DFT results

When BPS4 (alloy, Ibam) is measured, the band gap is 3.3 eV (UV-vis-NIR spectroscopy). Calculations on BPS4 (I222, orthorhombic) with HSE06 hybrid DFT yield a theoretical E_g (direct) of 3.16 eV. With HSE06 hybrid DFT, we obtain for Rb3Hg4Ge3F19 (C2/m, monoclinic) a theoretical E_g (direct) of 5.33 eV, a theoretical band gap with SOC of 5.39 eV, a ρ of 4.62 g/cm³ and a formation energy with respect to competing phases of 76 meV/atom. Calculations on LiMoO2(AsO4) (Pna21, orthorhombic) with HSE06 hybrid DFT yield a theoretical E_g (direct) of 4.42 eV. Calculations on Hg2SiTe4 (I-4, tetragonal) with HSE06 hybrid DFT yield a theoretical E_g (direct) of 1.26 eV.